According to DFT (r2SCAN), PrZnGa (P63/mmc) has a percent change in lattice parameter a per 1% change in volume of 0.23 and a percentage lattice strain Δc/c at 1% volume dilatation of 0.55.
At the hybrid DFT (HSE06) level, the Rb_Ba defect in RbBaScSi3O9 (P21/c) (remark: further charges may be stable) shows a (-/0) CTL above the VBM of 0.75 eV and a (-/0) CTL below the CBM of 5.75 eV.
At the DFT (r2SCAN) level, the (111) facet of SrCa3F8 (Pm-3m) (outermost layer 4 F, subsurface SrCa3) shows a displacement of surface fluorine atoms away from the middle of the slab of -0.01 angstrom.
According to r²SCAN+rVV10, C14H42CdN4O16 (C2) has an elastic tensor component C11 of 45.3 GPa, an elastic tensor component C12 of 17.2 GPa, an elastic tensor component C13 of 9.1 GPa, an elastic tensor component C22 of 34.2 GPa, an elastic tensor component C23 of 11.7 GPa and an elastic tensor component C33 of 31.1 GPa.
At the r²SCAN+rVV10 level, LaEuI4 (C2/c) shows a ⟨V_Bader⟩(La) of 24.5 Å3, a ⟨V_Bader⟩(Eu) of 22.4 Å3 and a ⟨V_Bader⟩(I) of 45.3 Å3.
According to DFT (r2SCAN), KLiSe (P4/nmm) has a hull distance of 0.0 meV per atom, an atomization energy per atom of 3.06 eV/atom and a crystallographic density Dx of 2.84 g cm⁻³.
At the r²SCAN+rVV10 level, PaSe5 (Cmcm) shows a reflectivity (450 nm) of 35 %, a reflectivity (550 nm) of 30 %, a reflectivity (633 nm) of 29 % and a reflectivity (650 nm) of 29 %.
At the r²SCAN+rVV10 with HSE06 band edges level, β-Ta2N (10-10) on rhombohedral magnesium cyanamide (01-12) (remark: this method failed a lab check: a barrier's change between two metals on one substrate) shows an electron injection barrier of 2.01 eV and a hole injection barrier of 3.02 eV.
According to DFT (r2SCAN), LaCuGaGe2 (I-4m2) has a mean atoms-in-molecules (AIM) charge on La of 1.46 e, a mean atoms-in-molecules (AIM) charge on Cu of -0.10 e, a mean atoms-in-molecules (AIM) charge on Ga of 0.15 e and a mean atoms-in-molecules (AIM) charge on Ge of -0.75 e.
At the DFT (r2SCAN) level, ZrTa2Rh (P4mm) shows a nearest-neighbour Ta–Rh distance of 2.78 angstrom, a distance between nearest tantalum atoms of 2.83 angstrom and a nearest-neighbour Zr–Rh distance of 2.87 angstrom.
At the hybrid DFT (HSE06) level, Ba4Cu2O7 (P21/c) shows a calculated VBM–CBM gap of 2.16 eV.
At the DFT (r2SCAN) level, Cu4ZnCdSi2S4Se4 (P1) (+1% uniaxial strain along [010]) shows a longest S–neighbour distance in the first coordination sphere of 2.543 angstrom and a mean strain normal to the load axis of -0.296 %.
According to r²SCAN+U, La2CoGaO6 (R-3) has a √⟨u²⟩ per Cartesian component for La at 298 K of 0.070 angstrom, a √⟨u²⟩ per Cartesian component for Co at 298 K of 0.053 angstrom, a √⟨u²⟩ per Cartesian component for Ga at 298 K of 0.059 angstrom and a √⟨u²⟩ per Cartesian component for O at 298 K of 0.087 angstrom.
According to DFT (r2SCAN), ScTiCu4Zn2 (P4/mmm) has an Im ε_inter at ħω = 0.5 eV of 64, an Im ε_inter at ħω = 0.75 eV of 44, an Im ε_inter at ħω = 1 eV of 38, an Im ε_inter at ħω = 1.25 eV of 24, an Im ε_inter at ħω = 1.5 eV of 17 and an Im ε_inter at ħω = 2 eV of 10.
According to DFT (r2SCAN), the (110) surface of Cs2LiCo(CN)6 (Fm-3m) (ending in 2 N over 2 C, from the bulk band edges) has a surface electron affinity (EA) of 3.23 eV.
At the r²SCAN shifted to the HSE06 gap level, AgScSe2 (Cm) shows a calculated absorption onset relative to the band gap of 0.90 eV, a direct optical absorption onset E_onset at 10 μm⁻¹ of 2.56 eV, a coefficient of direct absorption for 589 nm light of 0.00 per μm and a photovoltaic efficiency limit of a 0.5 μm film from direct optical transitions of 9.2 %.
According to PET-OMAD-S (machine-learned potential), alpha-AgGaO2 (+2% [11-20] uniaxial strain, lateral dimensions fixed) has a lowest q = 0 optical phonon frequency ν_opt (minus sign if imaginary) of 81.19 cm-1.
At the DFT (r2SCAN) level, FeIr3 (Pm-3m) shows an E_f of -0.08 eV/atom.
At the PBEsol ΔSCF, scaled to measurement level, La2O2(SO4) (C2/c) shows a predicted lowest Ce³⁺ 4f → 5d excitation energy of 3.80 eV.
According to hybrid DFT (HSE06), InAlS2 (C2/m) has a lowest q = 0 optical phonon frequency ν_opt (minus sign if imaginary) of 48.03 cm-1.
At the DFT (r2SCAN) level, CrFeIr6 (P4/mmm) shows a σ_abs/V for a small spherical nanoparticle in water at λ = 400–700 nm of 7.6 μm²/μm³ and a σ_abs/V for a small spherical nanoparticle in water at λ = 700–1350 nm of 2.7 μm²/μm³.
According to r²SCAN with HSE06 band edges, the Si_B defect in takedaite (Ca3(BO3)2) has a 300 K emission peak width (FWHM) for capture of a VBM hole by the 0 charge state of 0.86 eV.
At the r²SCAN+rVV10 level, SrAs2P (C2/m) shows a mean atomic volume of 24.0 A^3/atom.
According to DFT (r2SCAN), BaPt2Si (Pnma) has a nearest-neighbour Pt–Si distance of 2.35 angstrom and a nearest-neighbour Ba–Pt distance of 3.27 angstrom.